Mn3Fe9B2P4 [P-62m] / PBE / largest local moment: 2.56 μB / μ_0M_s: 1.52 T / unsigned degree of spin polarisation at E$_{F}$: 36 % / energy by which FM order is favored over the best competing order: 66 meV per magnetic atom
orthorhombic Mn$_{3}$FeGeSb [Pmm2, orthorhombic] / r²SCAN (remark: the magnetic order is undecided) / largest local moment: 3.94 μB / μ_0M_s: 0.71 T / unsigned degree of spin polarisation at E$_{F}$: 24 % / energy by which FM order is favored over the best competing order: -52.5 meV per magnetic atom
orthorhombic ThAl [Cmcm, orthorhombic] / r²SCAN (remark: the magnetic order is undecided) / largest local moment: 0.16 μB / μ_0M_s: 0.10 T / unsigned degree of spin polarisation at E$_{F}$: 22 % / energy by which FM order is favored over the best competing order: 9 meV per magnetic atom
tetragonal CuFeBr$_{4}$ [P$\bar{4}$2c, tetragonal] / r²SCAN+U+rVV10 / largest local moment: 3.83 μB / μ_0M_s: 0.00 T / energy by which FM order is favored over the best competing order: -8 meV per magnetic atom
Li3Rh2 [I4/mmm] / r²SCAN (remark: the magnetic order is undecided) / largest local moment: 0.73 μB / μ_0M_s: 0.26 T / unsigned degree of spin polarisation at E$_{F}$: 53 % / energy by which FM order is favored over the best competing order: 4 meV per magnetic atom
trigonal Mn$_{3}$As$_{2}$ [P$\bar{3}$m1, trigonal] / r²SCAN+rVV10 / largest local moment: 4.27 μB / μ_0M_s: 0.00 T / energy by which FM order is favored over the best competing order: -338 meV per magnetic atom [expt.: Mn3As2 (C2/m): ordered moment 4.48 μB (for Mn, give or take 0.13, the largest of four Mn sites, at 3 K, by neutron diffraction, on a powder), saturation moment per atom 0.1938 μB (magnetometry)]
lithium copper iron fluoride LiCuFe2F8 [P-1, #2] / r²SCAN+U / largest local moment: 4.05 μB / μ_0M_s: 0.00 T / energy by which FM order is favored over the best competing order: -21 meV per magnetic atom
rock-salt MnO [Fm-3m] / r²SCAN / largest local moment: 4.17 μB / μ_0M_s: 0.00 T / energy by which FM order is favored over the best competing order: -116 meV per magnetic atom [expt.: ordered moment 5 μB (for Mn, neutron diffraction)]
Na2RuOsO6 [R-3] / r²SCAN / largest local moment: 1.15 μB / μ_0M_s: 0.00 T
Ca2ReTcO6 [P-1] / r²SCAN / largest local moment: 1.54 μB / μ_0M_s: 0.00 T
tetragonal Pb$_{2}$FeVO$_{6}$ [P4/mmm, tetragonal] / r²SCAN+U / largest local moment: 3.83 μB / μ_0M_s: 0.00 T / unsigned degree of spin polarisation at E$_{F}$: 0.0 % / energy by which FM order is favored over the best competing order: -227 meV per magnetic atom
monoclinic Sc$_{2}$Hf [C2/m, monoclinic] / r²SCAN (remark: the magnetic order is undecided) / largest local moment: 0.22 μB / μ_0M_s: 0.10 T / unsigned degree of spin polarisation at E$_{F}$: 27 % / energy by which FM order is favored over the best competing order: 0.6 meV per magnetic atom
hexagonal Mn$_{3}$Fe$_{3}$GeP$_{2}$ [P$\bar{6}$, hexagonal] / r²SCAN / largest local moment: 3.16 μB / μ_0M_s: 1.48 T / unsigned degree of spin polarisation at E$_{F}$: 43 % / energy by which FM order is favored over the best competing order: 63 meV per magnetic atom
Gd2Ge2WSiO12 [P312] / r²SCAN+U (remark: the magnetic order is undecided) / largest local moment: 6.83 μB / μ_0M_s: 0.77 T / energy by which FM order is favored over the best competing order: 0.0 meV per magnetic atom
monoclinic KCuFe$_{2}$S$_{4}$ [P2, monoclinic] / r²SCAN / largest local moment: 3.23 μB / μ_0M_s: 0.00 T / energy by which FM order is favored over the best competing order: -531.1 meV per magnetic atom
triclinic K$_{3}$Fe$_{4}$Cl$_{12}$ [P1, triclinic] / r²SCAN+U+rVV10 / largest local moment: 4.01 μB / μ_0M_s: 0.03 T / energy by which FM order is favored over the best competing order: -76 meV per magnetic atom
trigonal FeOsO$_{4}$ [P312, trigonal] / r²SCAN+U / largest local moment: 3.92 μB / μ_0M_s: 0.75 T / unsigned degree of spin polarisation at E$_{F}$: 100 % / energy by which FM order is favored over the best competing order: 9 meV per magnetic atom
La2NiCoO6 [R-3] / r²SCAN / largest local moment: 1.44 μB / μ_0M_s: 0.31 T / energy by which FM order is favored over the best competing order: 44 meV per magnetic atom
tetragonal K$_{2}$MnSe$_{4}$ [I$\bar{4}$2d, tetragonal] / r²SCAN / largest local moment: 4.20 μB / μ_0M_s: 0.00 T / energy by which FM order is favored over the best competing order: -42 meV per magnetic atom
cubic MnCoNiGe [F$\bar{4}$3m, cubic] / r²SCAN / largest local moment: 3.64 μB / μ_0M_s: 1.44 T / unsigned degree of spin polarisation at E$_{F}$: 36 % / energy by which FM order is favored over the best competing order: 106 meV per magnetic atom [expt.: MnCoNiGe (alloy, Fm-3m): saturation moment per atom 1.025 μB (5 K, magnetisation isotherm to 50 kOe)]
NiFeSiO4 [Imma] / r²SCAN+U (remark: the magnetic order is undecided) / largest local moment: 3.48 μB / μ_0M_s: 1.03 T / energy by which FM order is favored over the best competing order: 0.0 meV per magnetic atom
tetragonal Rb$_{2}$MnI$_{6}$ [I4/m, tetragonal] / r²SCAN+rVV10 / largest local moment: 3.64 μB / μ_0M_s: 0.10 T / unsigned degree of spin polarisation at E$_{F}$: 34 % / energy by which FM order is favored over the best competing order: 1 meV per magnetic atom
tetragonal barium monoferrite [I$\bar{4}$, tetragonal] / r²SCAN+U / largest local moment: 3.70 μB / μ_0M_s: 0.00 T / energy by which FM order is favored over the best competing order: -307 meV per magnetic atom [expt.: BaFe2O4 (Cmc21): ordered moment 4.58 μB (for Fe)]
Ni2Pd2Be [I4/mmm] / r²SCAN / largest local moment: 0.87 μB / μ_0M_s: 0.00 T / unsigned degree of spin polarisation at E$_{F}$: 0.0 % / energy by which FM order is favored over the best competing order: -6 meV per magnetic atom